Computed values

LDA gives BeZnSeTe (P3m1, No. 156) an enthalpy of formation of -0.5 eV/atom.

PBEsol+DMFT at 600 K, paramagnetic predicts that Mn6Cr2O9 (R-3, No. 148) (double counting: following, kelvin: 600) has a paramagnetic bandgap Eg calculated with DMFT of 3.0 eV, a largest dynamically screened local magnetic moment along a single axis in the paramagnetic phase (DMFT) of 4.8 μB and a maximum DMFT instantaneous local moment √⟨m_z²⟩ of 4.85 μB.

r2SCAN gives CsBaF3 (Cmcm) a cell volume per atom of 24 Å3/atom.

r2SCAN+rVV10, for its lowest face predicts that Ca4In2N (Cmmm, No. 65) has a surface formation energy per unit area of 0.90 J m⁻² and a workfunction ϕ of 3.01 eV.

r2SCAN+D3(BJ) gives a sheet of InSbSTe2 (R3m, No. 160) (layer number N = 1) (remark: doubtful) a surface ionisation energy of 5.6 eV.

r2SCAN+U+rVV10 predicts that K3CoO3I (P6_3/m, No. 176) (remark: the magnetic order is undecided) has a magnetization M of 0.1 μ_B/atom.

r2SCAN gives Heusler LiPd2Ge (Fm-3m, No. 225) (uniaxial [001] strain of -3%) a computed Eg of 0.0 eV. In experiments on unstrained LiPd2Ge (Fm-3m), the band gap is 0 eV (a metal, no gap).

r2SCAN gives Co2Ni (Immm, No. 71) a magnetization M of 1.4 μ_B/atom.

r2SCAN+rVV10 predicts that TiSe3 (Pmmn, No. 59) has a cell volume per atom of 22 Å3/atom.

r2SCAN+rVV10 gives chalcopyrite CuFeSe2 a maximum on-site magnetic moment of 3.41 μB, a magnetic polarization J of 0.00 T and a ferromagnetic stabilization energy relative to the lowest competing magnetic order of -351 meV per magnetic atom.

HSE06 gives GeSbSe2Br (R3m, No. 160) a computed smallest direct band-gap energy Eg,dir of 0.82 eV and a computed fundamental gap including spin–orbit effects of 0.53 eV.

HSE06 gives cubic GaAs a computed Eg of 1.3 eV. In experiments on GaAs (F-43m), the band gap is 1.4 eV (zincblende).

PBE gives MnCuZn (I4mm, No. 107) a crystal density of 7.70 g cm⁻³, an energy relative to competing phases of 120 meV per atom, a cohesive energy of the solid of 2.79 eV/atom and a Fermi-level density of states of 0.62 per eV per atom.

Boltzmann equation in PET-OMat, on a structure that the potential relaxed and DFT didn't gives BaLaAgCl6 (P-6) (temperature: 300) a wave-like tunneling fraction of κL at 300 K from the Boltzmann transport equation with a machine learning potential of 26 %, a fractional four-phonon scattering rate Γ4/Γ_tot of heat-carrying phonons at 300 K from the Boltzmann transport equation (BTE) using an ML interatomic potential of 11 % and a mean free path above which phonons carry half of the heat at 300 K (Boltzmann transport, machine-learned potential) of 7.1 nm.

PET-MAD-S 1.6 (machine-learned potential) gives K2PtBr4 (P4/mmm, No. 123) (+2% biaxial strain parallel to (001)) a cell volume per atom of 35 Å3/atom.

PBE gives LaLuS3 (Pnma, No. 62) a crystal density of 5.83 g cm⁻³, an energy relative to competing phases of 26 meV per atom and a cohesive energy of the solid of 5.62 eV/atom.